La<sub>2</sub>TiVO<sub>6</sub> [P2<sub>1</sub>/c, no. 14]
functional: r2SCAN+U
average volume per atom: 12.4 Å^3/atom

Sb2Se2S [R3m]
functional: rev-vdW-DF2
average volume per atom: 26.2 Å^3/atom

Sr<sub>2</sub>ZnCoO<sub>4</sub> [Cmc2<sub>1</sub>, no. 36]
functional: r2SCAN+U
average volume per atom: 14.7 Å^3/atom

Ta<sub>2</sub>Co [I4/mcm, no. 140], -1% biaxial strain parallel to (001)
functional: PBEsol
average volume per atom: 14.9 Å^3/atom
experimental value: unstrained Ta2Co (I4/mcm): volume 15.49 Å³/atom (diffraction)

Rb<sub>2</sub>TcBrCl<sub>5</sub> [I4mm, no. 107]
functional: r2SCAN+rVV10
average volume per atom: 27.6 Å^3/atom

Ru<sub>2</sub>CoNiAl<sub>4</sub> [Cmmm, no. 65]
functional: PET-OMat-S (machine-learned potential)
average volume per atom: 12.7 Å^3/atom

CaGaP [Pnma, no. 62]
functional: r2SCAN
average volume per atom: 21.7 Å^3/atom

MnFeAl<sub>3</sub> [Cmcm, no. 63]
functional: r2SCAN
remark: doubtful
average volume per atom: 13.4 Å^3/atom

NbW4Mo5 [P4/mmm]
functional: PET-MAD-S 1.6 (machine-learned potential)
average volume per atom: 16.1 Å^3/atom

K<sub>3</sub>Tl<sub>2</sub>S<sub>4</sub> [C2/c, no. 15]
functional: r2SCAN+rVV10
average volume per atom: 30.3 Å^3/atom

Co<sub>4</sub>Al<sub>3</sub>Ge [P4/mmm, no. 123]
functional: r2SCAN
average volume per atom: 11.5 Å^3/atom

chromium nickel platinum nitride Cr2NiPtN [#123]
functional: PET-OMat-S (machine-learned potential)
average volume per atom: 11.6 Å^3/atom

CoTe [P6<sub>3</sub>/mmc, no. 194]
functional: r2SCAN+rVV10
average volume per atom: 18.3 Å^3/atom

Ir<sub>12</sub>Co<sub>2</sub>Ni [I4/m, no. 87], +1.6% biaxial strain parallel to (001)
functional: MACE-MPA-0 (machine-learned potential)
average volume per atom: 14.0 Å^3/atom

CaCu<sub>2</sub>O<sub>3</sub> [Pmmn, no. 59], -1% biaxial strain parallel to (001)
functional: r2SCAN+D3(BJ)-ATM
average volume per atom: 11.9 Å^3/atom

K<sub>5</sub>Fe<sub>8</sub>S<sub>10</sub> [I4/m, no. 87]
functional: r2SCAN
average volume per atom: 20.8 Å^3/atom

Hf<sub>2</sub>RuAl<sub>3</sub> [R-3m, no. 166]
functional: r2SCAN
average volume per atom: 16.7 Å^3/atom

MgIn<sub>2</sub>GeO<sub>6</sub> [R3, no. 146]
functional: r2SCAN
average volume per atom: 11.0 Å^3/atom

Cs<sub>6</sub>GaBi<sub>3</sub> [P2<sub>1</sub>/m, no. 11]
functional: r2SCAN+rVV10
average volume per atom: 45.5 Å^3/atom

GeF<sub>4</sub> [C2/c, no. 15]
functional: HSE06+D3(BJ)
average volume per atom: 15.5 Å^3/atom
experimental value: GeF4 (I-43m): volume 16.50 Å³/atom (diffraction)

SrAg<sub>2</sub>SiSeS<sub>3</sub> [P1, no. 1]
functional: r2SCAN
average volume per atom: 22.8 Å^3/atom

B19 TiAu, at 2.5 GPa
functional: MACE-MPA-0 (machine-learned potential)
average volume per atom: 16.7 Å^3/atom
experimental value: TiAu (Pm-3m) at ambient pressure: volume 17.23 Å³/atom (diffraction)

HfTiNi<sub>8</sub> [P4/m, no. 83]
functional: optB88-vdW
average volume per atom: 12.1 Å^3/atom

Pb<sub>7</sub>Se<sub>4</sub>Te<sub>3</sub> [R3m, no. 160]
functional: r2SCAN
average volume per atom: 31.7 Å^3/atom